Calculated properties

Li₃Ca₄Zn₅ (Pm, monoclinic) was studied in r2SCAN, where its formation energy equals -0.2 eV/atom.
Within PBEsol, beta-lithium aluminide (remark: doubtful) is found to have a bulk resistivity at room temperature of 35 μΩ-cm. In the lab, LiAl (Fd-3m) shows a resistivity of 21 μΩ cm (295 K).
WMoSe4 (P-6m2) was studied in HSE06+D3, where its net spin moment equals 0.0 μB/atom.
Rb₂Nb₄O₅F₂ (I4/mmm, tetragonal) was studied in PBEsol with the coupling to phonons, where its Sommerfeld coefficient equals 6.45 mJ/(mol K²).
Within PBEsol, Ni₂Ga₃ (P3̄m1, trigonal) (-1% biaxial strain parallel to (0001)) is found to have an electronic DOS in a window of about ±0.2 eV centered on the Fermi energy of 0.272 states/eV per atom, a Drude plasma energy ħω_p averaged over directions of 5.506 eV, a basal-plane Drude plasma energy ħω_p of 5.929 eV, an unscreened plasma frequency along c of 4.542 eV, a direction-averaged ρλ of 12.93 10⁻¹⁶ Ω m² and a basal-plane ρλ of 11.33 10⁻¹⁶ Ω m².
Within PBE, MgRh₆As₄ (P6̄m2, hexagonal) is found to have a density ρ of 9.17 g/cc, an E_hull (compound itself excluded from the hull) of 9 meV atom⁻¹, a cohesive energy E_c of 4.86 eV/atom and an electronic DOS g(E_F) of 0.53 per eV per atom.
La₂SnTe₃ (P2₁/m, monoclinic) was studied in r2SCAN+rVV10, where its formation energy equals -1.5 eV/atom.
Within PBEsol, rock-salt NaCl (Fm-3m) is found to have a VRH Poisson's ratio of 0.254, a longitudinal sound speed in the polycrystalline material of 4.574 km s⁻¹, a polycrystalline transverse sound velocity of 2.626 km s⁻¹ and a Debye temperature derived from elastic moduli of 310.0 K. When it is measured, the Poisson's ratio is 0.26 (rocksalt), the longitudinal speed of sound is 4.55 km/s (halite, isotropic polycrystalline average), the transverse speed of sound is 2.611 km/s (rock salt, 298 K, Hill average of measured single-crystal constants, ultrasonic pulse) and the Debye temperature is 281 K (298 K, calorimetric, room temperature fit).
Sr₂CoMnO₅ (Ima2, orthorhombic) was studied in r2SCAN+U, where its V/N equals 13 Å3/atom.
Cs₃Mo₂I₉ (R3m, rhombohedral) was studied in r2SCAN+rVV10, where its largest atom-resolved magnetic moment equals 2.19 Bohr magnetons and its magnetisation μ_0M equals 0.00 T.
Within r2SCAN, NaMnTiF₆ (P321, trigonal) is found to have a formation energy of -3.3 eV/atom.
LaAg₃B₂ (P6/mmm, hexagonal) was studied in PET-MAD-S 1.6 (machine-learned potential), where its bulk modulus B equals 111 GPa.
germanium (under an applied pressure of 1.5 GPa) was studied in PBEsol, where its longitudinal sound speed in the polycrystalline material equals 5.107 km s⁻¹, its polycrystalline transverse sound velocity equals 3.034 km s⁻¹ and its Debye temperature derived from elastic moduli equals 355.2 K. Experiment gives Ge (Fd-3m) at ambient pressure a longitudinal speed of sound of 5400 m/s (low frequency) and a transverse speed of sound of 3.18 km/s (298 K, quasi-isotropic). Experiment gives Ge (diamond structure, Fd-3m) at ambient pressure a Debye temperature of 370 K (approximate value).
Within PBE+D3, rhodium oxyhydroxide (Pnnm, orthorhombic) is found to have a density ρ of 6.85 g/cc.
Within PBEsol, a neutral C vacancy (site 4 of 4) in Si₈C₅Ge₃ (P4̄, tetragonal) (32-atom simulation cell, with respect to the elemental phases) is found to have a defect formation enthalpy ΔH_f of 2.3 eV.
Within PBE, plutonium (I4/mmm, tetragonal) is found to have a V/N of 23 Å3/atom. As measured, Pu (P21/m) has a volume of 20.03 Å³/atom (diffraction).
MgAg3Al2 (Immm) was studied in r2SCAN, where its density ρ equals 6.70 g/cc, its E_hull (compound itself excluded from the hull) equals 31 meV atom⁻¹, its cohesive energy E_c equals 3.01 eV/atom and its electronic DOS g(E_F) equals 0.19 per eV per atom.
Fe₃Co (P4/mmm, tetragonal) was studied in r2SCAN, where its density ρ equals 8.17 g/cc, its E_hull (compound itself excluded from the hull) equals -1 meV atom⁻¹ and its electronic DOS g(E_F) equals 0.32 per eV per atom.
Within PBEsol, of the electrons alone, at long wavelengths, Li₃Sc(BO₃)₂ (P1̄, triclinic) is found to have a refractive index of 1.797 and a birefringence of 0.088.
Within r2SCAN+rVV10, K₂Co(CO₃)₂ (I4̄2d, tetragonal) is found to have a formation energy of -1.6 eV/atom.
Within PBE, Cu3Be2B2S7 (C2) is found to have a net spin moment of 0.0 μB/atom.
InBN₂ (P4̄m2, tetragonal) was studied in HSE06@PBE, where its calculated smallest valence-to-conduction band gap at the same k-point equals 1.961 eV.
Within PBEsol, LiGa₂Sn (Fm3̄m, cubic) is found to have a density ρ of 5.504 g/cc, an avg. NN distance r_NN of 2.962 Å, an a-axis length of 6.839 Å and a mean Ga-site bond distance (CN = 8) of 2.962 Å.
Within PBEsol0, NbFeSb (F-43m) is found to have a calculated smallest valence-to-conduction band gap at the same k-point of 2.803 eV.
Pd₃Bi₂S₂ (R3̄m, rhombohedral) was studied in r2SCAN, where its net spin moment equals 0.0 μB/atom.
NiPd (P4/mmm, tetragonal) was studied in r2SCAN, where its formation energy equals 0.0 eV/atom.
Within PET-OMat-S (machine-learned potential), IrCuAl2 (P4/mmm) is found to have a frequency of the lowest Γ-point optical mode (negative values denote imaginary frequencies) of 56.53 1/cm.
LiMgAlH₆ (R3, rhombohedral) was studied in r2SCAN, where its formation energy equals -0.2 eV/atom. Measurements on LiMgAlH6 (P321) find a formation enthalpy of -186.4 kJ/mol.
Within r2SCAN+rVV10, Ni₃Sb₂S₂ (R3̄m, rhombohedral) is found to have a density ρ of 6.94 g/cc, an E_hull (compound itself excluded from the hull) of 92 meV atom⁻¹, a cohesive energy E_c of 4.07 eV/atom and an electronic DOS g(E_F) of 0.41 per eV per atom.
Within PBE, Li₂UN₂ (I4₁/amd, tetragonal) is found to have a largest atom-resolved magnetic moment of 1.41 Bohr magnetons, a magnetisation μ_0M of 0.40 T, an absolute spin polarisation at the Fermi level of 92 % and an energy of the lowest non-ferromagnetic order relative to the ferromagnetic state of 27 meV per magnetic atom.
Within PBEsol, WMoAgAl₅ (P4/mmm, tetragonal) is found to have a frequency of the lowest Γ-point optical mode (negative values denote imaginary frequencies) of 62.53 1/cm.
Within r2SCAN, InScN2 (P4/mmm) (remark: doubtful) is found to have a reciprocal of the direction-averaged inverse hole effective mass of 0.535 m₀.